Compound & Symmetry & Case & expt. & Method & Remark & Result \\
\hline
SrGaScS$_{4}$ & P4/nbm & at the lattice parameters of SrGaAlS$_{4}$ & - & DFT (PBEsol) & without LO-TO splitting & highest Γ-point phonon frequency 425 1/cm \\
CaZn2WN4 & Pmn21 & at 300 K & - & r2SCAN meta-GGA & - & median mean free path (MFP) of heat-conducting phonons 91 nm; median speed of heat-carrying phonons 2.8 km/s; median lifetime of heat-carrying phonons 28 ps \\
C$_{17}$H$_{16}$N$_{4}$S & P$\bar{1}$ & - & - & r2SCAN+rVV10 & - & 2p orbital population per C atom (occupied states) 2.7; VBM-referenced center of mass of the occupied C 2p partial DOS -5.09 eV; 1s orbital population per H atom (occupied states) 0.7; VBM-referenced center of mass of the occupied H 1s partial DOS -5.91 eV; 2p orbital population per N atom (occupied states) 3.4; VBM-referenced center of mass of the occupied N 2p partial DOS -4.92 eV \\
kyanite (Al$_{2}$SiO$_{5}$) & P$\bar{1}$ & nitrogen-for-oxygen substitution, Wyckoff position 2i (0.26, 0.5, 0.72) & - & r2SCAN with HSE06 band edges & - & (+3/+2) level's depth below the conduction band minimum 7.63 eV; acceptor ionization energy (0/−1) 3.30 eV; (0/−1) level's depth below the conduction band minimum 4.40 eV \\
magnesium phosphide (Mg$_{3}$P$_{2}$) & P$\bar{3}$m1 & (01$\bar{1}$2) facet & - & r2SCAN meta-GGA & - & surface energy 0.7 J/m^2 \\
La$_{2}$Zn$_{7}$In & P$\bar{4}$m2 & - & - & r2SCAN meta-GGA & - & superconducting transition temperature for μ* = 0.10 3.4 K; superconducting transition temperature for μ* = 0.16 1.7 K \\
IrPtB & P2$_{1}$/m & - & - & r2SCAN meta-GGA & - & ε$_{2}$^inter(0.5 eV) 67; ε$_{2}$^inter(0.75 eV) 46; ε$_{2}$^inter(1 eV) 31; ε$_{2}$^inter(1.25 eV) 21; ε$_{2}$^inter(1.5 eV) 19; ε$_{2}$^inter(2 eV) 16 \\
Pd$_{5}$Ag$_{4}$ & I4/mmm & - & - & r2SCAN meta-GGA & - & bulk elastic modulus 144 GPa \\
BaPd3In2 & P6/mmm & - & - & r2SCAN meta-GGA & - & stiffness matrix element C$_{11}$ 124 GPa; stiffness matrix element C$_{12}$ 49.0 GPa; stiffness matrix element C$_{13}$ 69.1 GPa; stiffness matrix element C$_{33}$ 185 GPa; stiffness matrix element C$_{44}$ 39.4 GPa \\
Co$_{5}$Al$_{2}$ & R$\bar{3}$m & - & - & HSE06 hybrid DFT & - & calculated energy gap 0.0 eV \\
tetragonal Nb$_{5}$Ge$_{3}$ & - & - & - & r2SCAN meta-GGA & - & elastic compliance sum S$_{11}$ + S$_{12}$ at 0 K 2.43 1/TPa; elastic compliance S$_{13}$ at 0 K -0.83 1/TPa; elastic compliance S$_{33}$ at 0 K 3.84 1/TPa \\
La$_{3}$Au$_{2}$As$_{4}$ & C2/m & - & - & r2SCAN+rVV10 & - & stiffness matrix element C$_{55}$ 32.5 GPa; stiffness matrix element C$_{66}$ 27.1 GPa; stiffness matrix element C$_{15}$ -7.2 GPa; stiffness matrix element C$_{25}$ -5.6 GPa; stiffness matrix element C$_{35}$ -9.8 GPa \\
spinel nickel chromite & Fd$\bar{3}$m & - & C11 = 252 GPa (spinel), C12 = 140 GPa (spinel), C44 = 83.5 GPa (spinel) & HSEsol & in the listed cell's axes, as a mean over any domains of the calculated Imma structure & elastic constant C$_{11}$ 273 GPa; elastic constant C$_{12}$ 182 GPa; elastic constant C$_{13}$ 182 GPa; elastic constant C$_{33}$ 273 GPa; elastic constant C$_{44}$ 90.6 GPa; elastic constant C$_{66}$ 90.6 GPa \\
InSb$_{4}$Te$_{7}$ & P$\bar{3}$m1 & - & - & r2SCAN+rVV10 & - & ε$_{2}$^inter(0.5 eV) 12; ε$_{2}$^inter(0.75 eV) 31; ε$_{2}$^inter(1 eV) 43; ε$_{2}$^inter(1.25 eV) 42; ε$_{2}$^inter(1.5 eV) 45; ε$_{2}$^inter(2 eV) 43 \\
Hf$_{2}$NbRh$_{5}$ & Pbam & - & - & r2SCAN meta-GGA & - & unscreened plasma energy of the conduction electrons 3.06 eV; lowest principal unscreened plasma frequency 2.82 eV; lowest volume plasmon energy E$_{p}$ 11.11 eV; solar absorptance of an opaque sample 44 %; visible transmittance T$_{vis}$ at a film thickness of 10 nm 20 %; spectral extent of optical hyperbolicity 0.00 eV \\
Sr8Bi3AsI4 & R-3m & - & - & r2SCAN+rVV10 & - & 4p orbital population per As atom (occupied states) 5.0; VBM-referenced center of mass of the occupied As 4p partial DOS -1.11 eV; 5p orbital population per I atom (occupied states) 5.7; VBM-referenced center of mass of the occupied I 5p partial DOS -4.21 eV \\
SrAu$_{4}$Cd$_{2}$ & I4/mmm & - & - & r2SCAN meta-GGA & - & ħω_p,a 5.5 eV; ω$_{p}$ (E ∥ c) 5.1 eV \\
Ca$_{2}$Cu$_{6}$Pt$_{7}$AuO$_{24}$ & P$\bar{1}$ & - & - & r2SCAN+U & - & bulk elastic modulus 212 GPa \\
LuBi2O4I & P4/mmm & - & - & r2SCAN meta-GGA & without LO-TO splitting & highest Γ-point phonon frequency 545 1/cm \\
KInI3 & R3 & - & - & HISS+SOC & - & calculated energy gap 1.5 eV \\
ReB2-type osmium diboride & - & - & OsB2 (Pmmn): bulk modulus = 343 GPa (equation of state) & r2SCAN meta-GGA & - & bulk elastic modulus 338 GPa \\
Zr$_{2}$Nb$_{2}$Pd & I4/mmm & - & - & r2SCAN meta-GGA & - & ε$_{2}$^inter(0.5 eV) 107; ε$_{2}$^inter(0.75 eV) 57; ε$_{2}$^inter(1 eV) 52; ε$_{2}$^inter(1.25 eV) 36; ε$_{2}$^inter(1.5 eV) 31; ε$_{2}$^inter(2 eV) 26 \\
CaSb2Te4 & R-3m & - & - & r2SCAN+SOC & The undoped crystal's own electrons and holes change the coefficient by 10 μV/K or more up to 10¹⁸ per cm³ at 600 K and up to 10¹⁹ at 900 K, and the second set's often at heavier doping and lower temperature too. Those values, of which some even have their sign reversed, hang on the gap, and on giving electrons and holes the same relaxation time. r2SCAN usually makes a gap too narrow. HSE06 gives these bands a gap of 0.53 eV & σ$_{aa}$/τ at zero doping and T = 300 K 0.0011 ×10¹⁸ per Ω m s; σ$_{aa}$/τ at zero doping and T = 600 K 0.10 ×10¹⁸ per Ω m s; σ$_{aa}$/τ at zero doping and T = 900 K 0.57 ×10¹⁸ per Ω m s; undoped electrical conductivity over relaxation time along the c axis at room temperature 0.00022 ×10¹⁸ per Ω m s; undoped electrical conductivity over relaxation time along the c axis at 600 K 0.018 ×10¹⁸ per Ω m s \\
tetragonal MoO$_{2}$(001) on cubic SrF$_{2}$(111) & - & - & - & r2SCAN+rVV10 & - & d$_{min}$ (film–substrate) 2.15 Å; interface dipole 0.99 eV \\